First-principles data

When VNO₅ (P4/nmm) is calculated with SevenNet-0+D3(BJ) (machine-learned potential) (remark: without LO-TO splitting), the maximum zone-center phonon frequency (no LO-TO splitting) is 1047 cm⁻¹. We ran r²SCAN+U on Tl₂Mn(H₂P₂O₇)₂·2H₂O (P1̄) (remark: without LO-TO splitting) and found that its maximum zone-center phonon frequency (no LO-TO splitting) is 3410 cm⁻¹. When Ba3PN (P63/mmc) is calculated with r²SCAN+rVV10 (remark: has imaginary modes; without LO-TO splitting), the maximum zone-center phonon frequency (no LO-TO splitting) is 481 cm⁻¹. We ran PBEsol on AlB₃As₄ (R3m) (pressure: 10 GPa) (remark: without LO-TO splitting) and found that its maximum zone-center phonon frequency (no LO-TO splitting) is 724 cm⁻¹. When fluorite calcium fluoride ([110]–[001] shear strain: +1.12%) is calculated with vdW-DF3-opt1 (remark: without LO-TO splitting), the maximum zone-center phonon frequency (no LO-TO splitting) is 329 cm⁻¹. When unstrained CaF2 (fluorite, Fm-3m) is measured, the highest zone-centre phonon is 323 cm⁻¹ (single crystal, 300 K, Raman spectroscopy). When Ca₂Ir₃Pb (R3̄m) is calculated with MACE-MPA-0 (machine-learned potential) (remark: without LO-TO splitting), the maximum zone-center phonon frequency (no LO-TO splitting) is 192 cm⁻¹. When AgCuGa₂ (Pmm2) is calculated with PET-OMAD-S (machine-learned potential) (remark: without LO-TO splitting), the maximum zone-center phonon frequency (no LO-TO splitting) is 219 cm⁻¹. When BaSnV₂O₈ (P3̄) is calculated with r2SCAN (remark: without LO-TO splitting), the maximum zone-center phonon frequency (no LO-TO splitting) is 965 cm⁻¹. When CuGeF₆ (P1̄) is calculated with PBEsol (remark: without LO-TO splitting), the maximum zone-center phonon frequency (no LO-TO splitting) is 638 cm⁻¹. We ran MACE-MPA-0 (machine-learned potential) on VNb₃ (Fm3̄m) (remark: without LO-TO splitting) and found that its maximum zone-center phonon frequency (no LO-TO splitting) is 202 cm⁻¹. When ilmenite-type sodium bismuthate is calculated with r2SCAN (remark: without LO-TO splitting), the maximum zone-center phonon frequency (no LO-TO splitting) is 567 cm⁻¹. We ran PET-OMat-S+D3(BJ) (machine-learned potential) on TeSe₃O₈ (Ama2) (ε_[010] = -1%, uniaxial) (remark: without LO-TO splitting) and found that its maximum zone-center phonon frequency (no LO-TO splitting) is 861 cm⁻¹. When CaSnTeO6 (P-31c) is calculated with r2SCAN (remark: without LO-TO splitting), the maximum zone-center phonon frequency (no LO-TO splitting) is 701 cm⁻¹. When NbRh₂Al₃ (P4/mmm) (biaxially strained by +2% in the (001) plane, cell otherwise fixed) is calculated with PET-OMat-S (machine-learned potential) (remark: without LO-TO splitting), the maximum zone-center phonon frequency (no LO-TO splitting) is 350 cm⁻¹. When Sr₂MnO₃ (Immm) (ε_[010] = -0.5%, uniaxial) is calculated with SevenNet-0 (machine-learned potential) (remark: without LO-TO splitting), the maximum zone-center phonon frequency (no LO-TO splitting) is 449 cm⁻¹. We ran LDA on YAl2 (P6/mmm) (-2% biaxial strain in the (0001) plane) (remark: without LO-TO splitting) and found that its maximum zone-center phonon frequency (no LO-TO splitting) is 404 cm⁻¹. We ran SevenNet-0 (machine-learned potential) on InGa₂NAsP (Pm) (remark: without LO-TO splitting) and found that its maximum zone-center phonon frequency (no LO-TO splitting) is 440 cm⁻¹. When Sr₂Pd₃O₅ (Cmmm) is calculated with PET-OMat-S (machine-learned potential) (remark: without LO-TO splitting), the maximum zone-center phonon frequency (no LO-TO splitting) is 577 cm⁻¹. We ran r²SCAN+rVV10 on BaAgScSe3 (Cmcm) (remark: without LO-TO splitting) and found that its maximum zone-center phonon frequency (no LO-TO splitting) is 227 cm⁻¹. When Ce₂O₂S (P3̄m1) is calculated with PBEsol (remark: without LO-TO splitting), the maximum zone-center phonon frequency (no LO-TO splitting) is 366 cm⁻¹. We ran r²SCAN+rVV10 on Ba₂BiAlTe₅ (Cmc2₁) (remark: without LO-TO splitting) and found that its maximum zone-center phonon frequency (no LO-TO splitting) is 341 cm⁻¹. We ran r2SCAN on CmNi₂ (Fd3̄m) (remark: without LO-TO splitting) and found that its maximum zone-center phonon frequency (no LO-TO splitting) is 255 cm⁻¹. We ran r2SCAN on Ba(OCN)I (Pnma) (remark: without LO-TO splitting) and found that its maximum zone-center phonon frequency (no LO-TO splitting) is 2278 cm⁻¹. We ran PBEsol on HfIn₃N₄ (Pm3̄m) (remark: without LO-TO splitting) and found that its maximum zone-center phonon frequency (no LO-TO splitting) is 464 cm⁻¹.